Simulation summary

Pt2Cu3Au3 in Pm, Pm order with 43% unlike pairs; optB88-vdW; average volume per atom 15.3 Å³ per atom
AlZnON in Pca21, #29; a hybrid's calculation of manganese's light (HSE06 ΔSCF on r2SCAN+U's structure, scaled to measurement); photon energy of Mn(II) emission 2.259 eV
Bi14MoO24 in P1; HSE06; computed band gap 3.80 eV
In2BaTe2S2 in Cccm, #66; r2SCAN+rVV10; mean onsite force constant of the barium atoms 55 N/m; mean onsite force constant of the indium atoms 137 N/m; mean onsite force constant of the tellurium atoms 97 N/m; mean onsite force constant of the sulfur atoms 97 N/m
Ti8InSb2 (titanium indium antimonide) in C2/m, #12; r2SCAN; avg. Bader vol. (Ti) 14.9 Å^3; avg. Bader vol. (In) 26.9 Å^3; avg. Bader vol. (Sb) 29.4 Å^3
Rh2Al5 intermetallic in P63/mmc, #194, dilute Sn solute; r2SCAN (remark: it replaces Al; with a chemical potential of -0.3 eV for the replaced atom); E_sol relative to the pure solute element 0.90 eV
HfTe2(0001)/Cs2S3(110) interface; r2SCAN+rVV10 with HSE06 band edges (remark: this method failed a lab check: a barrier's change between two metals on one substrate); electron injection barrier 1.94 eV; hole injection barrier 0.47 eV
L12-ordered Pt3Cr, (110)-plane biaxial strain: +0.75%; HSE06; density of states within about 0.2 eV of the Fermi energy 0.696 states/eV per atom; DOS spin polarization near EF 15.92 %; largest on-site spin moment 3.367 μB; strain-induced change in total energy -21.86 meV atom⁻¹; direction-averaged in-plane stress σip (positive for tension) 1.999 GPa; vs experimental value: unstrained Pt3Cr (Pm-3m): ordered moment = 2.22 μB (for Cr, 300 K, ordered alloy)
Al16Sn7VO32 (aluminum tin vanadium oxide) in Cm, #8; r2SCAN; modulus of rigidity (G) 39 GPa; elastic modulus 99 GPa
ZrMn6GaSi5 (zirconium manganese gallium silicide) in P-6m2, #187; SevenNet-0 (machine-learned potential); ΔEf -0.48 eV atom⁻¹
Co3Ni3Ge2Si4 in Pm, at 4 GPa; LDA; computed band gap 0.00 eV
AlTe in P63/mmc, temperature: 300, bands: hse06, carriers: electrons, doping: 19; strained cells' stresses (r2SCAN+rVV10); longitudinal elastic stiffness given to AMSET 46 GPa
AgZn on top of AlP(001); r2SCAN; energy per unit interface area 0.83 J/m²
MgCoAs2O7 in P21/c; r2SCAN+U; E_hull 4 meV atom⁻¹; density 4.29 g/cc
Mg4SnSi (magnesium tin silicide) in R-3m, #166, 119Sn Mössbauer spectrum; r2SCAN; Sn Mössbauer isomer shift with respect to CaSnO3 or SnO2 1.70 mm/s; Sn Mössbauer ΔEQ -0.34 mm/s; EFG Vzz (Sn) 4.05 ×10²¹ V/m²; asymmetry parameter of the electric field gradient at Sn 0.00
YMgGaS4 (yttrium magnesium gallium sulfide) in Imma, #74, at 600 kelvin; r2SCAN; size of cubic forces relative to harmonic forces in per cent for classical thermal motion 28; four-phonon share of heat-carrying phonon scattering in per cent 12; off-diagonal contribution to lattice thermal conductivity in percent 13
Sr2CaMgSe4 (strontium calcium magnesium selenide) in P2/m, #10, electrons; r2SCAN + spin-orbit coupling; maximum power factor divided by relaxation time at room temperature 8.9 ×10¹⁰ W/(m K² s); maximum power factor divided by relaxation time at 600 K 27 ×10¹⁰ W/(m K² s); maximum power factor divided by relaxation time at 900 K 52 ×10¹⁰ W/(m K² s)
chalcopyrite ZnSnP2 in I-42d, Sn vacancy, in the growth that favours it most; r2SCAN with HSE06 band edges (remark: further charges may be stable); formation energy with the Fermi level at midgap 1.97 eV
Sr2Mg3H10 in C2/m, holes; HSE06 + spin-orbit coupling; maximum power factor divided by relaxation time at room temperature 10 ×10¹⁰ W/(m K² s); maximum power factor divided by relaxation time at 600 K 23 ×10¹⁰ W/(m K² s); maximum power factor divided by relaxation time at 900 K 33 ×10¹⁰ W/(m K² s)
C9H18N2O4 in P21; r2SCAN+rVV10; average volume per atom 8.6 Å³ per atom
Au3Zn on top of In2AsP(001); r2SCAN with HSE06 band edges (remark: this method failed its lab check); hole injection barrier 0.66 eV
RuSb2O6 in P42/mnm, #136, double counting: fixed, bands: r2scan, kelvin: 600; r2SCAN+DMFT at 600 K with a fixed double counting; relative change in resistivity for a tenfold reduction in the assumed scattering rate 88 %
Ca4CoO6 in R-3c; r2SCAN+U; root-mean-square displacement of Ca along one axis at 298 K 0.076 Å; root-mean-square displacement of Co along one axis at 298 K 0.056 Å; root-mean-square displacement of O along one axis at 298 K 0.079 Å
Mg2TeS in P3m1, #156, Mn_{Mg} defect, growth environment in which the defect forms most readily, lattice site 1b (1/3, 2/3, 0.44); r2SCAN+rVV10 with HSE06 band edges; defect formation energy at the valence band maximum (q = -1) 2.94 eV
Nb2VTe4 in C2/m, (101) surface; r2SCAN; work function 4.65 eV
ZrSi2 on 3C-SiC(001); r2SCAN; energy per unit interface area 2.14 J/m²
strontium disulfide in I4/mcm, #140; GW (G₀W₀@r2SCAN); computed Eg (direct) 3.72 eV; Z_VBM 0.78; Z factor at the conduction band edge 0.80; bandgap calculated with spin–orbit coupling (SOC) 3.13 eV; computed min. direct gap (incl. SOC) 3.72 eV; vs experimental value: SrS2 (C2/c): band gap = 2.47 eV (nanostructure, diffuse reflectance)
Sc8GaAl2 in Immm; r2SCAN; average volume per atom 21.9 Å³ per atom
TiTaMo4 in F-43m; PBEsol; density of states within about 0.2 eV of the Fermi energy 0.738 states/eV per atom
EuPtIn in Pnma; r2SCAN; dNN(Pt–In) 2.80 Å; dNN(Eu–Pt) 3.08 Å
Ca3Si3O8(OH)2 in P-1; r2SCAN; modulus of rigidity (G) 46.5 GPa; elastic modulus 117 GPa; Poisson's coefficient ν 0.26; density 2.90 g/cc; bulk modulus 79.2 GPa; A^U 0.92; vs experimental value: density = 2.89 g/cm³ (rosenhahnite)
Ba2AuGa intermetallic in P21/m, #11; r2SCAN; average volume per atom 34.4 Å³ per atom